DFT results

Q: What does HSE06 give for Ra3(AsO4)2 (#166)?
A: The theoretical band gap is 5.78 eV.

Task: estimate the HSE06 result for the (10-10) surface of GdNiAl (P-62m) (11.8 Å film).
Answer: theoretical band gap 0.00 eV

Task: estimate the r2SCAN result for Ag3Cd2 (Fdd2).
Answer: theoretical band gap 0.00 eV

Q: What does HSE06 give for Sr-åkermanite (Sr2MgSi2O7) (P-421m)?
A: The theoretical band gap is 6.33 eV.
When Sr2MgSi2O7 (P-421m) is measured, the optical gap is 7.0 eV (roughly, between 10 K and room temperature, from the excitation spectra of Eu²⁺).